| Formula | Symmetry | System | expt. | Theory | Remark | Result |
|---|---|---|---|---|---|---|
| Cl4FeK2 | P21 | - | - | r²SCAN+U+rVV10 | - | hole effective mass along [010] 11 mₑ; m*h,a 16 mₑ |
| PtTeSe/hafnium diselenide van der Waals heterostructure | - | - | - | r²SCAN+rVV10 | - | interlayer binding energy 14.3 meV/Å^2; interlayer distance 3.40 angstrom; interfacial dipole 0.0254 eV |
| Ba2NiReO6 | Fm-3m | - | - | r²SCAN+U | - | interband contribution to ε2 at 3 eV 0.79; interband contribution to ε2 at 5 eV 1.6 |
| HfKRhS3 | P21/m | - | - | r²SCAN | - | Rh 4d contribution to N(EF) in states per eV per Rh atom 0.96; Hf 5d contribution to N(EF) in states per eV per Hf atom 0.14; S 3p contribution to N(EF) in states per eV per S atom 0.17 |
| Ag6In6Y | Immm | - | - | r²SCAN | - | (ρλ)_max (worst transport axis) 19.3 ×10⁻¹⁶ Ω m² |
| Sr2Sc2O5 | P4/mmm | - | - | SCAN+rVV10 | - | harmonic average of the effective mass of holes over crystal directions 1.162 mₑ |
| MnCo2 | P-3m1 | - | - | r²SCAN | - | real permittivity ε′ at 633 nm -4.4; Im(ε) at 633 nm 17 |
| YAg(110)/SrZrN2(10-14) | - | - | - | r²SCAN+rVV10 | - | shortest nearest-neighbor distance across the interface 2.29 angstrom; interfacial dipole 1.40 eV |
| B31 GeRh | - | - | GeRh (P213): resistivity = 150 μΩ cm (300 K) | r²SCAN | - | room-temperature resistivity 41.0 micro-ohm cm |
| As2Cu2O10U | C2/m | - | - | r²SCAN | - | energy above the convex hull 0.0 meV atom⁻¹; cohesive energy (E_coh) 4.86 eV per atom; mass density 5.29 g/cm3; formation enthalpy with spin-orbit coupling -1.705 eV per atom |
| AlGaHgSe4 | I-4 | - | - | r²SCAN+rVV10 | - | per-atom electron population of the occupied Se(4p) states 4.6; occupied Se 4p band center relative to the valence band maximum -2.18 eV |
| AsAuNaRb | Ama2 | - | - | GGA-PBEsol | - | minimum optical phonon frequency ω_min at the Γ point (imaginary modes negative) 44.08 cm⁻¹ |
| Cd2Zn2S3Se | Pmm2 | - | - | Stillinger-Weber (force field) | - | K0 71 GPa |
| BCo14La2 | P42/mnm | - | - | r²SCAN | - | La 5d contribution to N(EF) in states per eV per La atom 0.50; La 4f contribution to N(EF) in states per eV per La atom 0.086; Co 3d contribution to N(EF) in states per eV per Co atom 0.78; B 2p contribution to N(EF) in states per eV per B atom 0.28 |
| AgNbZr | P4/nmm | - | - | r²SCAN | - | K0 130 GPa |
| Co6Ge2Si | Amm2 | dilute solid solution of indium | - | r²SCAN | - | solution energy of In relative to its pure element 1.09 eV; ΔH_sol(In) at saturation 1.09 eV; V(cell with one In solute) − V(pristine cell) 7.9 Å3 |
| C4H13NO6P2Zn | P-1 | - | volume = 9.31 Å³/atom (130 K, diffraction) | r²SCAN+rVV10 | - | average volume per atom 8.9 A^3/atom |
| Pd2Pt | Cmcm | in the unit cell of PtNi2 | - | PBEsol+DMFT | - | maximum dynamically screened moment of a d shell in the paramagnetic state 0.067 μ_B; largest instantaneous d-shell moment m_inst 0.750 μ_B; quasiparticle mass renormalisation 1.065 |
| InAl3O6 | Pca21 | - | - | r²SCAN | - | average volume per atom 10.3 A^3/atom |
| Cl2HfI4Zr | Pm | superlattice period 2 + 2 | - | rev-vdW-DF2 | - | ΔEf -1.45 eV per atom |
| a-ZrO2 with a crystalline titanium carbide metal gate, with 4.5 O/nm² at the interface | - | - | - | r²SCAN | a learned potential made the glass; this method failed its lab check | effective work function (EWF) 3.627 eV |
| Ba6Co5O15 | P1 | - | - | r²SCAN+U | - | stiffness coefficient c11 164 GPa; stiffness coefficient c12 79.9 GPa; stiffness coefficient c13 81.6 GPa; stiffness coefficient c22 161 GPa; stiffness coefficient c23 79.6 GPa; stiffness coefficient c33 166 GPa |
| NaPSi | Cmcm | - | - | r²SCAN | - | electric field gradient Vzz at P -7.38 ×10²¹ V/m²; EFG asymmetry parameter η at the P site 0.53 |
| GeKRbS3 | C2/m | - | - | r²SCAN+rVV10 | - | magnitude of the K quadrupole coupling constant 1.30 MHz; highest zero-field quadrupole resonance frequency of the K nuclei 0.740 MHz; electric field gradient Vzz at Ge -9.33 ×10²¹ V/m²; EFG asymmetry parameter η at the Ge site 0.78; magnitude of the Ge quadrupole coupling constant 44.2 MHz; highest zero-field quadrupole resonance frequency of the Ge nuclei 6.99 MHz |